## VRh3 (Pm-3m, Z = 1, diffraction)
Measured results
volume of the conventional unit cell: 54.18 Å³, or 13.55 Å³ per atom

## ThNi2Ge2 (I4/mmm, 10 atoms per cell, X-ray powder diffraction)
Measured results
volume of the conventional unit cell: 167.5 Å³, or 16.75 Å³ per atom